PBE+D3 gives monazite EuO₄P a bulk modulus of 103 GPa. In experiments on it, the bulk modulus is 127 GPa (polycrystal).